Calculated properties

Task: estimate the a dielectric-dependent hybrid with spin–orbit coupling result for Ca0.5Pb0.5ZrO3/Sr0.5Ca0.5SnO3 on Sr0.5Ca0.5SnO3(001).
Answer: hole barrier from the first layer into the second 1.771 eV, calculated first layer's gap 4.303 eV and calculated second layer's gap 4.622 eV

Task: estimate the r2SCAN+rVV10 with HSE06 band edges result for the gallium fluoride (10-14) [R-3c]/ruthenium monosilicide (100) [P2_13] interface.
Answer: valence offset (film less substrate) -5.49 eV and conduction offset (film less substrate) 1.57 eV

Task: estimate the r2SCAN+rVV10 result for C13H21ClO4 [No. 2].
Answer: elastic constant (C11) 13.6 GPa, elastic constant (C12) 10.6 GPa, elastic constant (C13) 10.5 GPa, elastic constant (C22) 20.1 GPa, elastic constant (C23) 6.4 GPa and elastic constant (C33) 18.6 GPa

Q: What does DFT-LDA give for monoclinic WO3 [No. 14]?
A: The volume is 13.0 Å³ per atom.
In the lab, WO3 (P21/c) shows a volume of 13.24 Å³/atom (diffraction).